Simulation summary

crystal & space group & case & expt. & functional & remark & result \\
\hline
Y2O3 & R-3c & at 600 K & - & r2SCAN & - & phonon thermal conductivity 6.1 W/m-K; κ_lat without phonon-isotope scattering 6.1 W/m-K; lattice thermal conductivity at a crystallite size of 100 nm 4.2 W/m-K; lattice contribution to the thermal diffusivity 2.3 mm²/s; constant-volume volumetric heat capacity ρc_v 2.69 MJ/(m³ K); heat-capacity-weighted mean anharmonic linewidth relative to frequency (%) 3.6 \\
SrWN₃ & C2/m & calculated at 300 K & - & r2SCAN & - & lattice thermal conductivity along the a axis 5.3 W/m-K; lattice thermal conductivity along [010] 11 W/m-K; lattice thermal conductivity along [001] 7.7 W/m-K \\
ordered SrSe₀.₂₅S₀.₇₅ & C2/m & calculated at 600 K & - & r2SCAN+rVV10 & - & lattice thermal conductivity along the a axis 3.6 W/m-K; lattice thermal conductivity along [010] 3.9 W/m-K; lattice thermal conductivity along [001] 3.2 W/m-K \\
NiAs-type BaO & P6₃/mmc & calculated at 300 K & BaO (Fm-3m): thermal conductivity = 3 W/(m K) (300 K, experimental value quoted from Landolt-Börnstein) & r2SCAN & - & phonon thermal conductivity 4.5 W/m-K; κ_lat without phonon-isotope scattering 4.5 W/m-K; lattice thermal conductivity at a crystallite size of 100 nm 3.7 W/m-K; lattice contribution to the thermal diffusivity 2.4 mm²/s; constant-volume volumetric heat capacity ρc_v 1.88 MJ/(m³ K); heat-capacity-weighted mean anharmonic linewidth relative to frequency (%) 4.2 \\
KLiZnO₂ & C2/m & calculated at 300 K & - & r2SCAN & - & phonon thermal conductivity 4.0 W/m-K; κ_lat without phonon-isotope scattering 4.0 W/m-K; lattice thermal conductivity at a crystallite size of 100 nm 3.2 W/m-K; lattice contribution to the thermal diffusivity 1.5 mm²/s; constant-volume volumetric heat capacity ρc_v 2.65 MJ/(m³ K); heat-capacity-weighted mean anharmonic linewidth relative to frequency (%) 2.9 \\
K₃AsS₃ & P2₁3 & calculated at 300 K & - & r2SCAN+rVV10 & - & phonon thermal conductivity 0.43 W/m-K; κ_lat without phonon-isotope scattering 0.44 W/m-K; lattice thermal conductivity at a crystallite size of 100 nm 0.40 W/m-K; lattice contribution to the thermal diffusivity 0.32 mm²/s; constant-volume volumetric heat capacity ρc_v 1.36 MJ/(m³ K); heat-capacity-weighted mean anharmonic linewidth relative to frequency (%) 5.6 \\
Ta4Ir5Sb5 & I-4 & at 300 K & - & r2SCAN & - & lattice thermal conductivity along the a axis 12 W/m-K; lattice thermal conductivity along [010] 12 W/m-K; lattice thermal conductivity along [001] 13 W/m-K \\
Ag₄SnP₁₀ & R3m & calculated at 300 K & - & r2SCAN & metallic, and in good metals electrons carry most of the heat; the lattice part leaves out scattering by electrons, so may be too high & lattice thermal conductivity along the a axis 2.2 W/m-K; lattice thermal conductivity along [010] 2.2 W/m-K; lattice thermal conductivity along [001] 2.9 W/m-K \\
SrCuCrS₃ & P2₁/m & calculated at 300 K & - & r2SCAN & - & lattice thermal conductivity along the a axis 2.0 W/m-K; lattice thermal conductivity along [010] 4.3 W/m-K; lattice thermal conductivity along [001] 2.5 W/m-K \\
Rb₂YPuO₆ & Fm-3m & calculated at 600 K & - & r2SCAN & - & phonon thermal conductivity 3.3 W/m-K; κ_lat without phonon-isotope scattering 3.3 W/m-K; lattice thermal conductivity at a crystallite size of 100 nm 2.8 W/m-K; lattice contribution to the thermal diffusivity 1.3 mm²/s; constant-volume volumetric heat capacity ρc_v 2.52 MJ/(m³ K); heat-capacity-weighted mean anharmonic linewidth relative to frequency (%) 4.1 \\
Sr₂Ca(BO₃)₂ & C2/m & calculated at 600 K & - & r2SCAN & - & lattice thermal conductivity along the a axis 2.1 W/m-K; lattice thermal conductivity along [010] 1.4 W/m-K; lattice thermal conductivity along [001] 1.6 W/m-K \\
maleevite (BaSi₂B₂O₈) & - & calculated at 600 K & - & r2SCAN & - & lattice thermal conductivity along the a axis 2.2 W/m-K; lattice thermal conductivity along [010] 3.6 W/m-K; lattice thermal conductivity along [001] 2.5 W/m-K \\
Nb2Co2GaSb & I-42d & at 600 K & - & r2SCAN & - & lattice thermal conductivity along the a axis 9.3 W/m-K; lattice thermal conductivity along [010] 9.3 W/m-K; lattice thermal conductivity along [001] 8.6 W/m-K \\
BaMnIrO₆ & P312 & calculated at 600 K & - & r2SCAN+U & - & phonon thermal conductivity 2.6 W/m-K; κ_lat without phonon-isotope scattering 2.6 W/m-K; lattice thermal conductivity at a crystallite size of 100 nm 2.3 W/m-K; lattice contribution to the thermal diffusivity 1.0 mm²/s; constant-volume volumetric heat capacity ρc_v 2.64 MJ/(m³ K); heat-capacity-weighted mean anharmonic linewidth relative to frequency (%) 2.4 \\
CuCr(PO₄)₂ & P2₁/m & calculated at 300 K & - & r2SCAN+U & - & lattice thermal conductivity along the a axis 7.9 W/m-K; lattice thermal conductivity along [010] 8.3 W/m-K; lattice thermal conductivity along [001] 8.2 W/m-K \\
monoclinic LiErO₂ & - & calculated at 300 K & - & r2SCAN & - & lattice thermal conductivity along the a axis 5.5 W/m-K; lattice thermal conductivity along [010] 5.8 W/m-K; lattice thermal conductivity along [001] 5.1 W/m-K \\
SrCaSn & Pnma & calculated at 600 K & - & r2SCAN & - & phonon thermal conductivity 1.0 W/m-K; κ_lat without phonon-isotope scattering 1.0 W/m-K; lattice thermal conductivity at a crystallite size of 100 nm 0.85 W/m-K; lattice contribution to the thermal diffusivity 0.85 mm²/s; constant-volume volumetric heat capacity ρc_v 1.17 MJ/(m³ K); heat-capacity-weighted mean anharmonic linewidth relative to frequency (%) 3.2 \\
CaGe₂NbO₇ & C2 & calculated at 300 K & - & r2SCAN & - & lattice thermal conductivity along the a axis 2.0 W/m-K; lattice thermal conductivity along [010] 1.5 W/m-K; lattice thermal conductivity along [001] 2.1 W/m-K \\
NaNd₂RuO₆ & P2₁/c & calculated at 600 K & - & r2SCAN & - & phonon thermal conductivity 1.7 W/m-K; κ_lat without phonon-isotope scattering 1.7 W/m-K; lattice thermal conductivity at a crystallite size of 100 nm 1.5 W/m-K; lattice contribution to the thermal diffusivity 0.58 mm²/s; constant-volume volumetric heat capacity ρc_v 3.02 MJ/(m³ K); heat-capacity-weighted mean anharmonic linewidth relative to frequency (%) 6.6 \\
calcite-type ScBO₃ & - & calculated at 300 K & thermal conductivity = 23 W/(m K) (along c, 300 K, absolute steady-state longitudinal heat flow) & r2SCAN & - & lattice thermal conductivity along the a axis 18 W/m-K; lattice thermal conductivity along [010] 18 W/m-K; lattice thermal conductivity along [001] 17 W/m-K \\
BaSi₄O₉ & P321 & calculated at 300 K & - & r2SCAN & - & lattice thermal conductivity along the a axis 3.5 W/m-K; lattice thermal conductivity along [010] 3.5 W/m-K; lattice thermal conductivity along [001] 12 W/m-K \\
Mg2MnO4 & P4122 & at 600 K & - & r2SCAN+U & - & lattice thermal conductivity along the a axis 11 W/m-K; lattice thermal conductivity along [010] 11 W/m-K; lattice thermal conductivity along [001] 12 W/m-K \\
LaTiAsO2 & Cmcm & at 300 K & - & r2SCAN & metallic, and in good metals electrons carry most of the heat; the lattice part leaves out scattering by electrons, so may be too high & phonon thermal conductivity 7.2 W/m-K; κ_lat without phonon-isotope scattering 7.2 W/m-K; lattice thermal conductivity at a crystallite size of 100 nm 5.0 W/m-K; lattice contribution to the thermal diffusivity 3.2 mm²/s; constant-volume volumetric heat capacity ρc_v 2.26 MJ/(m³ K); heat-capacity-weighted mean anharmonic linewidth relative to frequency (%) 1.6 \\
AgCuFeF₆ & C2/c & calculated at 300 K & - & r2SCAN+U & - & lattice thermal conductivity along the a axis 1.3 W/m-K; lattice thermal conductivity along [010] 1.4 W/m-K; lattice thermal conductivity along [001] 0.77 W/m-K \\
GaSiAsSe & P3m1 & at 300 K & - & r2SCAN+rVV10 & - & lattice thermal conductivity along the a axis 38 W/m-K; lattice thermal conductivity along [010] 38 W/m-K; lattice thermal conductivity along [001] 2.2 W/m-K \\
BaPr2PdO5 & P4/mbm & at 600 K & - & r2SCAN & - & lattice thermal conductivity along the a axis 1.6 W/m-K; lattice thermal conductivity along [010] 1.6 W/m-K; lattice thermal conductivity along [001] 1.5 W/m-K \\
Gd5Ru2O12 & C2/m & at 600 K & - & r2SCAN & - & lattice thermal conductivity along the a axis 4.4 W/m-K; lattice thermal conductivity along [010] 5.8 W/m-K; lattice thermal conductivity along [001] 3.9 W/m-K \\
Sm4N2S3 & C2/m & at 600 K & - & r2SCAN & - & lattice thermal conductivity along the a axis 2.5 W/m-K; lattice thermal conductivity along [010] 5.2 W/m-K; lattice thermal conductivity along [001] 2.8 W/m-K \\
CaHfSi₂O₇ & C2 & calculated at 600 K & - & r2SCAN & - & lattice thermal conductivity along the a axis 1.9 W/m-K; lattice thermal conductivity along [010] 1.5 W/m-K; lattice thermal conductivity along [001] 2.2 W/m-K \\
BaCeN₂ & P6₃/mmc & calculated at 300 K & - & r2SCAN & - & phonon thermal conductivity 3.0 W/m-K; κ_lat without phonon-isotope scattering 3.0 W/m-K; lattice thermal conductivity at a crystallite size of 100 nm 2.5 W/m-K; lattice contribution to the thermal diffusivity 1.5 mm²/s; constant-volume volumetric heat capacity ρc_v 2.04 MJ/(m³ K); heat-capacity-weighted mean anharmonic linewidth relative to frequency (%) 5.5 \\
Ba₆ZnRu₂O₁₂ & C2/m & calculated at 600 K & - & r2SCAN & - & lattice thermal conductivity along the a axis 1.9 W/m-K; lattice thermal conductivity along [010] 2.1 W/m-K; lattice thermal conductivity along [001] 2.0 W/m-K \\
Na3IrO4 & Cmmm & at 300 K & - & r2SCAN & - & phonon thermal conductivity 8.9 W/m-K; κ_lat without phonon-isotope scattering 8.9 W/m-K; lattice thermal conductivity at a crystallite size of 100 nm 6.4 W/m-K; lattice contribution to the thermal diffusivity 3.1 mm²/s; constant-volume volumetric heat capacity ρc_v 2.85 MJ/(m³ K); heat-capacity-weighted mean anharmonic linewidth relative to frequency (%) 3.7 \\